Calculated properties

* TiMo7 (Cmmm), -1% biaxial strain in the (100) plane: DFT (PBEsol) average volume per atom 15 Å3/atom
* La₅Sb (Cmmm): DFT (r2SCAN) average volume per atom 34 Å3/atom
* cinnabar-type mercuric selenide (P3₂21): r2SCAN+D4 average volume per atom 27 Å3/atom; vs lab value: HgSe (F-43m): volume = 28.15 Å³/atom (diffraction)
* LaYAu (Amm2): DFT (r2SCAN) average volume per atom 29 Å3/atom
* ordered Rb₀.₄Na₀.₆I (C2/m): r2SCAN+rVV10 average volume per atom 40 Å3/atom
* RuCo₂NiSi₈ (P4/mmm), (001) biaxial strain, ε = +3%: PET-OMat-S (machine-learned potential) average volume per atom 14 Å3/atom
* K₂LiPdF₆ (I4/mmm): DFT (r2SCAN) average volume per atom 13 Å3/atom
* Sr₂ScPd₄Ga₃ (P-4m2): DFT (r2SCAN) average volume per atom 21 Å3/atom
* Hf₅ZrSn₂Ge (Amm2): DFT (r2SCAN) average volume per atom 21 Å3/atom
* Ni0.625Zn0.375O (Fm-3m), random alloy: r2SCAN+U average volume per atom 9 Å3/atom
* Ir₂ZnSn₂ (P-3m1): DFT (r2SCAN) average volume per atom 18 Å3/atom
* RbGd₂CuS₄ (Cmcm): DFT (r2SCAN) average volume per atom 24 Å3/atom; vs lab value: volume = 23.69 Å³/atom (153 K, diffraction)
* LaNi₄Si (Cmmm): DFT (LDA) average volume per atom 13 Å3/atom
* Li2GaBO4 (I-4): DFT (PBEsol) average volume per atom 9 Å3/atom
* Cu₂B₃N₃I₂ (P321): r2SCAN+rVV10 average volume per atom 17 Å3/atom
* Y₅Si₂ (C2/m): DFT (r2SCAN) average volume per atom 31 Å3/atom
* KNaNb2O6 (P4mm), 2 + 2 superlattice: DFT (PBEsol) average volume per atom 13 Å3/atom
* CaRu2GeAs (I4mm), -0.5% biaxial strain in the (100) plane: PET-OMat-S (machine-learned potential) average volume per atom 18 Å3/atom
* TiGeCl6 (R3): r2SCAN+rVV10 average volume per atom 24 Å3/atom
* CuAlSiTe₄ (I-4), (001) biaxial strain, ε = -1%: PET-OMAD-S (machine-learned potential) average volume per atom 28 Å3/atom
* Hf4CuGa (I422): DFT (r2SCAN) average volume per atom 19 Å3/atom
* Hf₄AuC₂P (P-6m2): PET-OMat-S (machine-learned potential) average volume per atom 16 Å3/atom
* Tl2Ag2TiSe4 (C222): r2SCAN+rVV10 average volume per atom 27 Å3/atom
* HfMoC2 (R3m): DFT (r2SCAN) average volume per atom 11 Å3/atom
* Cs2KTiF6 (Fm-3m): DFT (PBEsol) average volume per atom 18 Å3/atom; vs lab value: volume = 18.93 Å³/atom (diffraction)
* Sc₄ZrO (C2/c): DFT (r2SCAN) average volume per atom 20 Å3/atom
* CdGeTeO₆ (P312): DFT (r2SCAN) average volume per atom 12 Å3/atom
* NdMg (Pm-3m): DFT (r2SCAN) average volume per atom 30 Å3/atom; vs lab value: volume = 28.96 Å³/atom (diffraction)
* Ta₂Nb₅Au (I4/mmm): DFT (r2SCAN) average volume per atom 18 Å3/atom
* Ge₃Sn₆C (R3m), 3 GPa: DFT (r2SCAN) average volume per atom 26 Å3/atom
* MgHfN2 (I-42d): MS-B86bl average volume per atom 14 Å3/atom
* Cu4Ru2NiAl9 (P4mm): HSE12s average volume per atom 13 Å3/atom